When Sc6In2O(110) (space group Fm-3m, no. 225) (terminated by 4 Sc over Sc2In2O and, on the other side, terminated by Sc2In2O over 4 Sc) is calculated with r²SCAN, the mean surface excess energy per unit area is 1.43 J/m² and the half the trace of the mean surface stress tensor (tensile positive) is 1.1 N/m.
When bismuthinite (bismuth(III) sulfide) is calculated with r2SCAN+D3(BJ), the average electron effective mass is 0.49 m0. In the lab, Bi2S3 (Pnma) shows an electron mass of 0.76 m_e (polycrystal, 3.4e+19 carriers per cm³, 295 K).
We ran HSE06+D3(BJ) on a neutral Se-on-Sb antisite (site 1 of 2) in Sb2SnSe5 (space group P1, no. 1) (relative to the pure elements, supercell of 32 atoms) (remark: doubtful: it includes the strain energy of another functional's geometry) and found that its E_form is 1.5 eV.
When La2TaIr4Ge3 (space group P-4m2, no. 115) is calculated with r²SCAN, the C11 is 225 GPa, the C12 is 134 GPa, the C13 is 135 GPa, the C33 is 226 GPa, the C44 is 60.0 GPa and the C66 is 67.8 GPa.
We ran r²SCAN on LiNb3O8 (space group Cm) and found that its m*_DOS (electrons) is 14 m0, its effective density of states at the conduction band edge at 300 K is 1.4e+21 per cm³, its energy separation to the next conduction band is 0.38 eV, its hole effective mass is 5.7 m0, its hole DOS effective mass is 12 m0 and its N_v at 300 K is 1.1e+21 per cm³.
We ran r²SCAN on Mo4AlGeC2 (space group P-6m2, no. 187) and found that its PDOS(E_F) of molybdenum 4d orbitals per eV per atom of Mo is 0.84, its PDOS(E_F) of aluminum 3p orbitals per eV per atom of Al is 0.15, its PDOS(E_F) of germanium 4s orbitals per eV per atom of Ge is 0.055, its PDOS(E_F) of germanium 4p orbitals per eV per atom of Ge is 0.21 and its PDOS(E_F) of carbon 2p orbitals per eV per atom of C is 0.11.
We ran r2SCAN+U on Fr2CeAgI6 (space group Fm-3m, no. 225) and found that its distance to the convex hull is 9 meV per atom and its density is 5.17 g/cm3.
We ran r²SCAN on La2Co3 (space group Fdd2, no. 43) and found that its local magnetic moment on La is -0.20 μ_B.
When glassy 37.9Ta2O5–26.2BaO–20.7GeO2–15.2SiO2 (mol%) is calculated with r2SCAN+rVV10 (remark: a learned potential made the glass), the average Born effective charge of Ba is 2.83 e, the average Born effective charge of Ge is 3.70 e, the average Born effective charge of O is -2.17 e, the average Born effective charge of Si is 3.64 e and the average Born effective charge of Ta is 5.54 e.
We ran TM on Ga replacing Ti in barium orthotitanate (Ba2TiO4) (space group P21/c, no. 14) (1 of 4 replaced) and found that its calculated width of the largest electronic gap close to E_F is 3.199 eV and its calculated energy of the lowest unoccupied state relative to the highest occupied state is 0.695 eV.
We ran r2SCAN+rVV10 on the (101) surface of CoPt4Ni (space group P4/mmm) (10.5 Å film) and found that its magnetization M is 0.8 μB per atom.
When HfTiTe4 (space group P2/m, no. 10) is calculated with r2SCAN+D3(BJ), the density is 7.084 g/cm3, the mean nearest-neighbour distance is 2.801 Å, the cell parameter a is 6.626 Å, the b lattice parameter is 3.876 Å, the cell parameter along the c axis is 6.725 Å and the β (conventional cell) is 90.06 °. Measurements on it find c = 6.578 Å (X-ray diffraction, on the paper's own axes).
We ran GW (G₀W₀@HSE06) on K4CdAs2 (space group R-3m, no. 166) and found that its calculated E_g is 1.8 eV.
We ran r²SCAN on Sc6RuTe2 (space group P-62m, no. 189) (uniaxially strained by -2.25% along [1-100]) and found that its mean atomic volume is 22 Å3/atom.
We ran r²SCAN on La2InRhO6 (space group P21/c, no. 14) and found that its m*_DOS (electrons) is 2.9 m0, its effective density of states at the conduction band edge at 300 K is 1.3e+20 per cm³, its energy separation to the next conduction band is 0.00 eV, its hole effective mass is 2.5 m0, its hole DOS effective mass is 3.9 m0 and its N_v at 300 K is 1.9e+20 per cm³.
We ran r2SCAN+U+rVV10 on TlAgMnBr6 (space group P312, no. 149) and found that its DOS at the Fermi level (SOC included) is 0.09 per eV per atom.